| Crystal | Symmetry | Case | Functional | Result | experiment |
|---|---|---|---|---|---|
| Na2MnH2O | Cc | - | r2SCAN | energy of the lowest non-ferromagnetic order relative to the ferromagnetic state -234 meV per magnetic atom | - |
| RbSb4F13 | I-4 | - | r2SCAN | ρ 4.51 g/cm³; energy relative to competing phases 71 meV per atom; cohesive energy Ec 3.76 eV/atom | - |
| ZrSnF6 | Fm-3m | - | r2SCAN | net magnetic moment μ 0.00 μB/atom | - |
| hcp Zn | P63/mmc | biaxially strained by +1.2% in the (0001) plane | PBEsol | ρ0 × λ (∥ c) 6.566 10⁻¹⁶ Ω m²; energy relative to the unstrained structure 2.709 meV per atom; average in-plane stress (tensile positive) 1.648 GPa | - |
| Rb2PtTe2 | Immm | - | r2SCAN | ρ 5.83 g/cm³; energy relative to competing phases -50 meV per atom; cohesive energy Ec 3.31 eV/atom | - |
| SrWSe4 | I41/a | - | HSE06@PBE | calculated bandgap 1.42 eV | - |
| cubic Na2S | - | - | PET-OMAD-S (machine-learned potential) | V/N 23.0 A^3/atom | volume 23.39 Å³/atom (diffraction) |
| Au2CrF7 | C2/m | - | r2SCAN+U | ρ 5.89 g/cm³; energy relative to competing phases 69 meV per atom | - |
| RbNiO2 | Cmcm | - | HSE06 | calculated lowest direct bandgap 2.92 eV | - |
| AlB2-type ZrB2 | P6/mmm | - | RPBE | density of states within about 0.2 eV of the Fermi energy 0.100 states/eV per atom; direction-averaged Drude plasma frequency 4.376 eV; ħω_p,ab 4.428 eV; c-axis Drude plasma frequency 4.272 eV; bulk resistivity × MFP, directional mean 23.02 10⁻¹⁶ Ω m²; ρ0λ within the basal plane 22.56 10⁻¹⁶ Ω m² | - |
| KBaSiP2 | Fmmm | gap: HSE06, wavelength: 589, thickness: 50 | r2SCAN with independent particles and HSE06's gap, at long wavelengths | long-wavelength refractive index (IPA) 2.87; static birefringence Δn (IPA) 0.546 | - |
| Hf2VCN2 | P3m1 | - | PET-MAD-S 1.6 (machine-learned potential) | lowest ω_opt(Γ) (< 0 if imaginary) 97.69 cm⁻¹ | - |
| NaLiO | P213 | - | r2SCAN | V/N 11.3 A^3/atom | - |
| SrGaHfN3 | Cmcm | - | r2SCAN+rVV10 | net magnetic moment μ 0.00 μB/atom | - |
| phoenicochroite (Pb2CrO5) | - | - | an optimally tuned hybrid (PBE-based) | optimally tuned αSR 18.6 %; spatial spread of the Wannier orbital on which the hybrid functional is tuned 3.25 Å² | - |
| Rb2MgSiSe4 | I-42m | - | r2SCAN+rVV10 | calculated lowest direct bandgap 3.31 eV | - |
| CaCd2As2 | P-3m1 | - | PBE | calculated minimum direct energy gap 0.197 eV | - |
| TiSn2S6 | C2/m | 2D sheet, 1-layer slab | AM05 | effective mass of electrons 0.77 m0 | - |
| SrBiMnFeO6 | R3 | - | r2SCAN+U | largest atom-resolved magnetic moment 3.92 μ_B; volume magnetization μ0M 0.80 T; energy of the lowest non-ferromagnetic order relative to the ferromagnetic state 7 meV per magnetic atom | - |
| LiPH2S2 | C2/m | - | r2SCAN+D4 | formation enthalpy -0.55 eV/atom | - |
| Li2TiO3 | C2/c | - | PBEsol | mean high-frequency relative permittivity 5.309; n_avg (long-wavelength limit, mean over directions) 2.304 | - |
| Na2Fe2MoO5 | P21 | - | r2SCAN+U | formation enthalpy -1.78 eV/atom | - |
| ScGaN2 | R-3m | on the lattice of ScInN2 | PBEsol | lowest ω_opt(Γ) (< 0 if imaginary) 27.52 cm⁻¹ | - |
| AuZnAs | F-43m | - | PBEsol | formation enthalpy 0.10 eV/atom | - |
| w-BN | - | biaxially strained by +1% in the (10-10) plane | non-SCC DFTB (tight binding) | calculated bandgap 8.53 eV | unstrained BN (phase not stated): band gap 6.4 eV (300 K, indirect) |
| In2BAsSb2 | I-4m2 | - | PBEsol | V/N 26.4 A^3/atom | - |
| Al4NAs3 | I-42m | - | PBEsol | lowest ω_opt(Γ) (< 0 if imaginary) 108.6 cm⁻¹; Tr(κL)/3 at room temperature 27.72 W/(m K); phonon thermal conductivity κph in the plane normal to c at room temperature 29.49 W/(m K); κL,c(300 K) 24.19 W/(m K); isotopically pure lattice thermal conductivity κ_pure at room temperature, averaged over x, y and z 27.72 W/(m K) | - |
| rock salt HfC | Fm-3m | [001], [110] shear strain component = +3% | r2SCAN | lowest ω_opt(Γ) (< 0 if imaginary) 409.8 cm⁻¹ | - |
| MoSe2 | Pnnm | - | r2SCAN+rVV10 | net magnetic moment μ 0.00 μB/atom | - |
| MgZn2Se3 | I-4m2 | - | PBEsol | C13 49.08 GPa; C33 79.18 GPa; C44 30.03 GPa; Hill-averaged Poisson ratio 0.329; polycrystalline longitudinal sound velocity 4.394 km/s; polycrystalline shear wave velocity 2.217 km/s | - |
| smithsonite (ZnCO3) | R-3c | - | HSE06 | electronic part of the relative permittivity (εel) 3.08; lowest optical phonon frequency ω_opt(Γ) 150 cm⁻¹; maximum phonon frequency ω_max at Γ (with NAC) 1623 cm⁻¹ | - |
| Al2PAs | P3m1 | biaxially strained by -1.2% in the (11-20) plane | PET-OMat-S+D3(BJ) (machine-learned potential) | V/N 21.1 A^3/atom | - |